Computed values

MgAgSb (magnesium silver antimonide) (F-43m) | PET-OMAD-S (machine-learned potential) | Poisson's ratio (Voigt–Reuss–Hill average) 0.387 | polycrystalline P-wave velocity 3.628 km s⁻¹ | vt (polycrystal) 1.558 km s⁻¹ | Debye temperature derived from elastic moduli 185.5 K; vs measured: MgAgSb (I-4c2): longitudinal speed of sound = 3.36 km/s, transverse speed of sound = 1.715 km/s
BiCuSr2 (Fm-3m) | PET-MAD-S 1.6+D3(BJ) (machine-learned potential) | Poisson's ratio (Voigt–Reuss–Hill average) 0.292 | polycrystalline P-wave velocity 2.920 km s⁻¹ | vt (polycrystal) 1.581 km s⁻¹ | Debye temperature derived from elastic moduli 168.0 K